Simulation summary

Sc<sub>3</sub>As<sub>2</sub>S (P-3m1) was studied in PET-OMAD-S (machine-learned potential), where its lowest optical phonon frequency at Γ (imaginary shown as negative) equals 123.3 cm⁻¹. A H interstitial (H<sub>i</sub>) in GaInCu<sub>2</sub>S<sub>4</sub> (I-4) was studied in r2SCAN with HSE06 band edges, where its emission FWHM at room temperature for hole capture in charge state -1 equals 0.35 eV. Experimentally, CaCo2P2 (I4/mmm) has an ordered moment of 0.32 μB (collapsed tetragonal, powder, for Co, neutron diffraction). Within PBEsol+SOC, CaCo2P2 (I4/mmm) is found to have a mean density of states in a window of roughly ±0.2 eV centred on E<sub>F</sub> of 0.569 states/eV per atom, a largest single-site spin moment (m<sub>max</sub>) of 0.515 Bohr magnetons and a largest magnitude of the atomic orbital moment μ<sub>L</sub> of 0.025 Bohr magnetons. When unstrained PtS (P42/mmc) is measured, the volume is 18.36 Å³/atom (diffraction). Within PBEsol, PtS (P42/mmc) (-1.5% biaxial strain in the (001) plane) is found to have an average volume per atom of 18.0 Å3/atom. ScRbCs<sub>2</sub>Br<sub>6</sub> (Pmmn) was studied in r2SCAN+rVV10, where its CBM effective mass equals 4.60 mₑ. HfNi<sub>2</sub>GeO<sub>6</sub> (R3) was studied in HSE06, where its theoretical VBM–CBM gap equals 5.06 eV. Within r2SCAN+rVV10, PuPaK<sub>2</sub>Se<sub>4</sub> (P2/m) is found to have a saturation magnetization of 0.34 T and a spin polarization of the density of states at the Fermi level of 100 %. ReCsF<sub>8</sub> (P4/nmm) was studied in r2SCAN + SOC, where its spin-splitting energy ΔE (VB) equals 0.00 meV, its linear-in-k valence-band spin-splitting parameter equals 0.00 eV Å, its CB spin splitting equals 0.00 meV and its spin-splitting parameter α of the conduction band equals 0.00 eV Å.